Computed values

At the r2SCAN+U level, Rb2CoF4 [No. 139] (at 300 K) shows a median MFP of heat-carrying phonons of 15 nm, a median speed of heat-carrying phonons of 2.2 km s⁻¹ and a median phonon scattering time for heat-carrying modes of 6.2 ps.
At the r2SCAN level, CeCoSi2 [No. 63] shows a ρλ product along the least favorable axis of 55.1 ×10⁻¹⁶ Ω m².
At the r2SCAN level, Cr3GeN [No. 113] shows a magnetization M of 0.00 μ_B/atom.
At the vdW-DF3-opt1 level, gallium arsenide (GaAs) shows a mean atomic volume of 22.6 Å³/atom. When it is measured, the volume is 22.59 Å³/atom (diffraction).
At the HSE06 level, EuIn2As2 [P63/mmc] shows a Debye temperature θ_D of 254 K.
According to PBEsol, ordered In2.5Ga0.5Te4 [No. 82] (at 1.5 GPa) has a density of states within about 0.4 eV of the Fermi energy of 0.263 states/eV per atom.
At the PET-OMat-S (machine-learned potential) level, BaCuZnGe2 [No. 119] shows a lowest zone-center optical phonon frequency (negative if imaginary) of 29.76 cm^-1.
According to r2SCAN, Ba3Rh4In4 [No. 217] has an absorption cross section per unit volume of a small sphere in water from 400 to 700 nm of 22 μm²/μm³ and an absorption cross section per unit volume of a small sphere in water from 700 to 1350 nm of 7.2 μm²/μm³.
According to r2SCAN, Ba2ZnO3 [No. 15] has a density ρ of 5.84 g/cm³.
According to HSE06, Na3InI2Cl4 [P-1] (+2% biaxial strain in the (001) plane) has a theoretical lowest direct band-gap energy E_dir of 3.123 eV, a strain energy of 1.900 meV atom⁻¹ and a half-trace of the in-plane stress tensor (compression negative) of 0.489 GPa.
At the SCAN level, WRh2Al [No. 123] (+1% biaxial strain in the (100) plane) shows a mean atomic volume of 13.8 Å³/atom.
At the r2SCAN+rVV10 level, Rb3Tl4InI8 [No. 166] shows an energy above the hull (EAH) of 26 meV atom⁻¹, an E_coh per atom of 2.68 eV per atom, a density ρ of 5.15 g/cm³ and a ΔH_f (incl. SOC) of -0.992 eV per atom.